monoclinic NiWO$_{4}$ (P2/c), r2SCAN+U relaxed structure by G₀W₀@HSE06 -> theoretical direct band gap 4.68 eV [experiment: NiWO4 (P2/c): smallest direct gap = 3.0 eV (nanostructure, UV-Vis-NIR absorbance)]
monoclinic Mn$_{3}$Sb(PO$_{4}$)$_{4}$ (Cm) by DFT-HSE06 -> theoretical direct band gap 0.22 eV
C7H19IN2 (P21) by DFT-HSE06 -> theoretical direct band gap 5.88 eV, theoretical band-gap energy (incl. SOC) 5.60 eV, theoretical min. direct gap (incl. SOC) 5.63 eV
monoclinic BaCaCrF$_{7}$ (P2$_{1}$/c) by r2SCAN+U -> theoretical direct band gap 4.03 eV
rhombohedral CoTiO$_{3}$ (R-3) by GW (G₀W₀@r2SCAN) -> theoretical direct band gap 2.53 eV, theoretical band-gap energy (incl. SOC) 2.47 eV, quasiparticle weight at the valence band maximum 0.63, Z$_{CBM}$ 0.64 [experiment: band gap = 2.25 eV]
AgGaPoSe (I212121) by r2SCAN+rVV10 -> theoretical direct band gap 0.31 eV, theoretical band-gap energy (incl. SOC) 0.00 eV
rhombohedral Li$_{3}$Cu$_{3}$MnO$_{8}$ (R-3m) by DFT-HSE06 -> theoretical direct band gap 2.54 eV
tetragonal AgZn$_{2}$InTe$_{4}$ (I-42m) by GW (G₀W₀@r2SCAN) -> theoretical direct band gap 1.65 eV, quasiparticle weight at the valence band maximum 0.77, Z$_{CBM}$ 0.79, theoretical band-gap energy (incl. SOC) 1.42 eV, theoretical min. direct gap (incl. SOC) 1.42 eV
Cs2PdSe8 (I41/acd) by BLYP -> theoretical direct band gap 1.19 eV
γ-Ni$_{2}$SiO$_{4}$ by DFT-HSE06 -> theoretical direct band gap 4.98 eV
LiSr2TaN3F (Pbca) by DFT-r2SCAN -> theoretical direct band gap 3.42 eV, theoretical band-gap energy (incl. SOC) 3.38 eV
orthorhombic K$_{2}$Mn$_{3}$Po$_{4}$ (Ibam) by DFT-HSE06 -> theoretical direct band gap 2.12 eV